[HSE] KCN in R3m: calculated band gap = 6.7 eV
[GGA-PBE] Ta2Si in I4/mcm, +2% biaxial strain in the (110) plane: volume = 17 Å³/atom
[PBEsol with the coupling to phonons] LaOs2Ge2 in I4/mmm: Sommerfeld coefficient γ = 8.62 mJ/(mol K²)
[r2SCAN+rVV10] BiSn2S2Br3 in Cmcm: density = 5.62 g/cm³, energy above competing phases = 44 meV/atom, cohesive energy = 3.15 eV/atom
[GGA-PBE] TaRuCuCo in Pmmm, at 7.5 GPa: magnetic moment = 0.2 μB/atom
[r2SCAN+rVV10] CsScSe2 in C2/c: density = 3.73 g/cm³, energy above competing phases = 141 meV/atom, cohesive energy = 4.33 eV/atom
[r2SCANh] RaPtO3 in P63mc: volume = 16 Å³/atom
[r2SCAN+rVV10] Li4HgP2 in R-3m: lowest optical vibration at Γ = 46 cm⁻¹, highest vibration at Γ, with the longitudinal shift = 441 cm⁻¹
[r2SCAN+rVV10] K2ZnSnSe4 in I-4: volume = 30 Å³/atom
[r2SCAN+rVV10] CoH3AsO6 in P21: calculated least direct gap = 0.95 eV
[LDA] CoTe in P63/mmc: lowest optical phonon at the zone centre (negative if imaginary) = 109.4 cm⁻¹
[r²SCAN] LiAu5 in F-43m: volume = 19 Å³/atom
[the Bethe-Salpeter equation (on r2SCAN's bands)] Sr3CdBr8 in R-3m, gap: HSE06: binding energy of the lowest singlet exciton by the Bethe-Salpeter equation = 0.584 eV, separation of the lowest singlet from the first that isn't dark = 0.000 meV, height of the lowest singlet exciton above the lowest triplet = 307.0 meV
[r²SCAN] Ru2BeSi in Fm-3m: formation energy = -0.6 eV/atom
[LDA] BaSn3 in P63/mmc, compare: mixture: volume in LDA = 29.43 Å³ per atom, formation energy in LDA = -0.542 eV per atom [measured: volume = 30.93 Å³/atom (120 K, diffraction), formation enthalpy = -189 kJ/mol (relative to gray tin)]
[linear response in PBEsol] NaAu4Hg in F-43m: electron-phonon coupling λ = 0.43
[r²SCAN] Na4Mn3As2Se2 in Cmm2 (remark: the magnetic order is undecided): largest atomic moment = 4.11 μB, magnetisation = 0.24 T, lead of parallel spins over the best other order = -338 meV per magnetic atom
[MACE-MPA-0 (machine-learned potential)] LuSiGeNbO8 in I-4m2: lowest optical phonon at the zone centre (negative if imaginary) = 120.4 cm⁻¹
[r²SCAN] Cs2TlH2 in R-3m: formation energy = -0.2 eV/atom
[r²SCAN] LiCu2PS4 in Pc: volume = 18 Å³/atom
[r2SCAN+rVV10] TlGeCl3 in P21/m: calculated band gap = 3.5 eV
[PET-OMat-S (machine-learned potential)] NiCu3 in P4/mmm: formation energy = 0.0 eV/atom
[r²SCAN] YNiSb in F-43m: density = 7.05 g/cm³, energy above competing phases = -57 meV/atom, cohesive energy = 4.76 eV/atom
[r2SCAN+U] CaEu4N3 in R3m: energy of the trivalent state above the divalent one = 0.05 eV per ion, shrinkage in volume from the divalent to the trivalent state = 13.4 %